formula & symmetry & case & method & remark & result & observed \\
\hline
TiSiSe & P4/nmm & - & DFT-r2SCAN & - & elastic tensor component C11 246 GPa; elastic tensor component C12 63.5 GPa; elastic tensor component C13 29.9 GPa; elastic tensor component C33 21.2 GPa; elastic tensor component C44 37.5 GPa; elastic tensor component C66 107 GPa & - \\
CuAuAl & I4mm & - & DFT-r2SCAN & - & interband contribution to ε2 at 0.5 eV 10; interband contribution to ε2 at 0.75 eV 16; interband contribution to ε2 at 1 eV 15; interband contribution to ε2 at 1.25 eV 19; interband contribution to ε2 at 1.5 eV 18; interband contribution to ε2 at 2 eV 16 & - \\
rock-salt calcia & Fm-3m & holes & r2SCAN + SOC & - & Seebeck coefficient (1e+18 cm⁻³ doping, 600 K) 754 μV/K; Seebeck coefficient (1e+19 cm⁻³ doping, 600 K) 556 μV/K; Seebeck coefficient (1e+20 cm⁻³ doping, 600 K) 360 μV/K; Seebeck coefficient (1e+21 cm⁻³ doping, 600 K) 180 μV/K & - \\
MoY3C3 & Cmcm & - & DFT-r2SCAN & - & density of states N(E) averaged over approximately EF ± 0.4 eV 0.409 states/eV per atom & - \\
RbInThCl6 & P-31c & - & r2SCAN+rVV10 & - & E_form -2.13 eV atom⁻¹ & - \\
Ir4NiCa15O24 & P2 & - & r2SCAN+U & - & elastic tensor component C46 15.1 GPa & - \\
BiPd4Mg3 & Im-3m & - & DFT-r2SCAN & - & calculated density 8.62 g/cm^3; cohesive energy of the solid 3.54 eV atom⁻¹; electronic density of states at the Fermi level N(EF) 0.38 per eV per atom & - \\
Ta3InB8 & P6/mmm & - & DFT-r2SCAN & - & cell volume per atom 10.6 Å³/atom & - \\
Co5Si9P & I-4 & - & DFT-r2SCAN & - & bulk modulus B 197 GPa & - \\
ScYGe2O7 & C2 & - & DFT-r2SCAN & signs depend on the cell's orientation & EO coefficient r41 0.39 pm/V; EO coefficient r12 -0.17 pm/V & - \\
CoPt (100) on top of antimony triiodide (01-12) & - & - & r2SCAN+rVV10 & this method failed a lab check: work of separation & work of separation (WoS) 1.62 J m⁻² & - \\
La3Zn2In3 & Immm & - & DFT-r2SCAN & - & Zn–In nearest-neighbor distance 2.87 Å; La–Zn nearest-neighbor distance 3.00 Å; La–In nearest-neighbor distance 3.47 Å & - \\
amorphous Al0.82Hf0.18OxNy (N/(N+O) = 0.48) & - & - & r2SCAN+rVV10 & a learned potential made the glass & average BEC of Al 2.71 e; average BEC of Hf 4.36 e; average BEC of N -2.53 e; average BEC of O -2.18 e & - \\
AlSb & F-43m & temperature: 300 & Boltzmann equation in the hybrid HSE06 & - & average κL at room temperature (HSE06, BTE) 60.61 W/(m·K); lowest principal lattice thermal conductivity (LTC) at room temperature from an HSE06 phonon BTE calculation 60.61 W/(m·K); max/min LTC anisotropy at room temperature (DFT-HSE06 + BTE) 1.00; mean frequency-normalised phonon linewidth at room temperature from HSE06 Boltzmann transport 0.16 %; coherence (tunnelling) conductivity normalised to total κL at room temperature (HSE06 + BTE) 0.40 % & thermal conductivity 60 W/(m K) (sphalerite, 300 K) \\
indium arsenide/Al0.4375In0.5625As, strained to InAs (001) & - & - & HSE06 + SOC & - & conduction-band edge of Al0.4375In0.5625As above that of InAs 0.546 eV; valence-band edge of InAs above that of Al0.4375In0.5625As 0.090 eV; calculated bandgap of InAs 0.300 eV; calculated bandgap of Al0.4375In0.5625As 0.936 eV & - \\
Cu2Al2SeS3 & C2 & Mg on Cu's site & DFT-HSE06 & - & ε(+1/-1) − Ev 2.42 eV; Ec − ε(+1/-1) 0.43 eV & - \\
Ta3AlC2 & P63/mmc & - & rev-vdW-DF2 & - & E_form -0.62 eV atom⁻¹ & - \\
CoCuAl3 & P3m1 & spin-orbit: if heavy & DFT-r2SCAN & - & electrical resistivity due to phonon scattering at room temperature in the direction of highest conductivity (r²SCAN plus any spin-orbit coupling correction) 5.79 μΩ·cm; ratio of worst-direction to best-direction resistivity in r2SCAN, after any SOC correction 1.62; Ziman resistivity ρe-ph at T = 77 K (r²SCAN plus SOC correction, if any) 0.52 μΩ·cm; relative increase in electron-phonon resistivity with temperature at room temperature in r²SCAN (spin-orbit correction included, if any) 0.414 % per K; electron Drude lifetime τD at room temperature from r2SCAN, with spin–orbit correction if any 32.9 fs; unscreened plasma frequency ωp from the r²SCAN functional 4.74 eV & - \\
AlYS3 & R-3 & - & DFT-r2SCAN & - & valence-band separation Ev1 − Ev2 0.11 eV & - \\
(100)-oriented AlZn surface & P4/nmm & t_film = 9.8 Å & DFT-HSE06 & doubtful & work function Φ 4.10 eV & - \\
indium monosulfide (100) contacted by platinum (110) & - & - & r2SCAN+rVV10 with HSE06 band edges & this method failed a lab check: a barrier's change between two metals on one substrate & Schottky barrier to the conduction band 0.360 eV; Schottky barrier to the valence band 1.53 eV & - \\
KBaPS4 & Pnma & - & DFT-r2SCAN & - & bulk modulus B 19 GPa & - \\
Zn0.1875Cd0.8125Te/Zn0.3125Cd0.6875Te on CdTe(001) & - & - & HSE06 + SOC & - & conduction-band edge of Zn0.3125Cd0.6875Te above that of Zn0.1875Cd0.8125Te 0.0461 eV; valence-band edge of Zn0.1875Cd0.8125Te above that of Zn0.3125Cd0.6875Te -0.0432 eV; calculated bandgap of Zn0.1875Cd0.8125Te 1.28 eV; calculated bandgap of Zn0.3125Cd0.6875Te 1.29 eV & - \\
layered perovskite SRO214 & I4/mmm & - & DFT-PBEsol & - & longitudinal acoustic velocity (vL) 6.32 km s⁻¹; transverse speed of sound 3.34 km s⁻¹; Debye temperature (ΘD) 468 K & Debye temperature 465 K (300 K, from elastic constants by resonant ultrasound spectroscopy) \\
In5YCa4 & P4/mmm & - & DFT-r2SCAN & - & worst-axis ρ0λ 20.3 ×10⁻¹⁶ Ω m² & - \\
Mo4NbTi & F-43m & - & SCAN & - & density of states N(E) averaged over approximately EF ± 0.2 eV 0.691 states/eV per atom & - \\
Zn3STeSe & Cc & - & DFT-PBEsol & - & calculated band-gap energy 1.27 eV & - \\
MgHfIrAl & F-43m & - & SevenNet-0 (machine-learned potential) & - & G_Hill 14.96 GPa; VRH-averaged elastic modulus E 43.23 GPa; C11 140.1 GPa; C12 127.6 GPa; C44 26.49 GPa; polycrystalline Poisson's ratio ν (Hill average) 0.445 & - \\
GdAgNa2Br6 & C2 & - & r2SCAN+rVV10 & - & cell volume per atom 29.6 Å³/atom & - \\
W7Ta & Cmmm & - & EAM (force field) & - & minimum optical phonon frequency ω_min at the Γ point (imaginary modes negative) 118.8 cm-1 & - \\
TaVB2 & Amm2 & - & DFT-r2SCAN & - & G-modulus 230 GPa; E 547 GPa & - \\
NbFeMn2O6 & R3 & - & r2SCAN+U & - & ratio of bulk to shear moduli (K/G) 2.54; longitudinal wave velocity 6.96 km s⁻¹; transverse elastic wave velocity vt 3.54 km s⁻¹; mean sound speed 3.97 km s⁻¹; Debye temperature (ΘD) 528 K; κL,min 1.6 W/(m·K) & - \\